First-principles data

Formula & Symmetry & Case & Functional & Remark & Result & lab value \\
\hline
La3ThNi4 & P3m1, trigonal & - & r²SCAN & - & shear modulus of elasticity 6 GPa; E-modulus 17 GPa & - \\
CaY2O4 & Cmcm, orthorhombic & - & r²SCAN & - & electron–LO-phonon coupling constant αe 3.34; electron polaron binding energy 201 meV; electron polaron effective mass 1.8 m₀; hole Fröhlich coupling constant 5.66; mean longitudinal optical phonon energy 58 meV & - \\
NaLaHf2O6 & R3 & - & PBEsol & doubtful; without LO-TO splitting & highest phonon wavenumber at q = 0 (without LO–TO splitting) 799 cm⁻¹ & - \\
LaCeSbO2 & I4mm, tetragonal & - & r²SCAN & - & total magnetic moment per atom 0.00 Bohr magnetons per atom & - \\
Sr2CrRuO6 & R-3 & - & r²SCAN & - & largest local moment 2.15 μB; μ0M 0.00 T; energetic preference for ferromagnetism over the lowest-lying alternative ordering -287 meV per magnetic atom & - \\
Ba2HfS4 & I4/mmm & - & r2SCAN+rVV10 & - & calculated lowest direct band-gap energy E_dir 1.311 eV & - \\
rock-salt EuO & - & - & r²SCAN & - & shear modulus of elasticity 65.6 GPa; E-modulus 163 GPa; transverse contraction ratio 0.24; theoretical density 8.68 g/cm^3; K 105 GPa; elastic anisotropy (universal index) 0.22 & density = 8.21 g/cm³, bulk modulus = 110 GPa \\
Ti6Ni16Si7 G-phase & - & dilute boron at the silicon position & r²SCAN & - & solution energy E_sol at solute saturation 0.56 eV; misfit volume ΔV -7.6 Å³ per solute atom & - \\